DFT results

DFT (r2SCAN) predicts that NbFeMnBa₄SbO₁₂ [P4₂mc] has a bulk elastic modulus of 143 GPa.
r²SCAN+rVV10 predicts that Hg₃Se₂S [Cmc2₁] has a bulk elastic modulus of 55 GPa.
DFT (PBEsol) predicts that BeCa₃N₂O [P4/mmm] has a bulk elastic modulus of 98 GPa.
r²SCAN+rVV10 predicts that InLaTe₂ [Amm2] has a bulk elastic modulus of 52 GPa.
r²SCAN+rVV10 gives MgAl2S4 [I-4] a bulk elastic modulus of 46 GPa.
DFT (r2SCAN) predicts that CaGeN [C2/m] has a bulk elastic modulus of 72 GPa.
DFT (r2SCAN) predicts that IrMn₂Sc₃Ge₃ [Amm2] has a bulk elastic modulus of 111 GPa.
DFT (PBEsol) gives Cd4SSe2Te [Pmm2] a bulk elastic modulus of 51 GPa.
r²SCAN+rVV10 gives ordered InSb₀.₇₅As₀.₂₅ [I-42m] a bulk elastic modulus of 49 GPa.
AM05 predicts that InP (indium phosphide) has a bulk elastic modulus of 65 GPa. Experiment gives it a bulk modulus of 71 GPa (cubic).
DFT (r2SCAN) predicts that CoMgY [Cmcm] has a bulk elastic modulus of 53 GPa.
DFT (PBEsol) predicts that NiFe₃P₁₀S₂ [P-1] has a bulk elastic modulus of 158 GPa.
DFT (PBEsol) gives NbGaBr6 [R-3] a bulk elastic modulus of 13 GPa.
DFT (r2SCAN) predicts that PdRhCa₂N [P4/mmm] has a bulk elastic modulus of 87 GPa.
DFT (r2SCAN) predicts that ordered Sn₀.₅Si₀.₅F₃ [C2/c] has a bulk elastic modulus of 28 GPa.
r²SCAN+rVV10 gives ZrInCuSe₂S [Pnma] a bulk elastic modulus of 41 GPa.
DFT (r2SCAN) predicts that Sn₅GaMg₄ [P4/mmm] has a bulk elastic modulus of 50 GPa.
DFT (r2SCAN) gives SnLa₂SrO₆ [R3] a bulk elastic modulus of 106 GPa.
DFT (r2SCAN) predicts that CoHfB₄ [Cmmm] has a bulk elastic modulus of 255 GPa.
DFT (r2SCAN) gives Ni₆VNb [Pmm2] a bulk elastic modulus of 234 GPa.
DFT (r2SCAN) gives hexagonal Laves phase Cr₂Nb a bulk elastic modulus of 235 GPa. In the lab, Cr2Nb (Fd-3m) shows a bulk modulus of 229.4 GPa (experiment quoted from Chu et al. 1995).
DFT (r2SCAN) gives Ti₅HfC₅ [C2/m] a bulk elastic modulus of 220 GPa.
DFT (r2SCAN) predicts that UPtGe [Pnma] has a bulk elastic modulus of 120 GPa.
r²SCAN+U gives MnTe₂O₅ [Pbcn] a bulk elastic modulus of 59 GPa.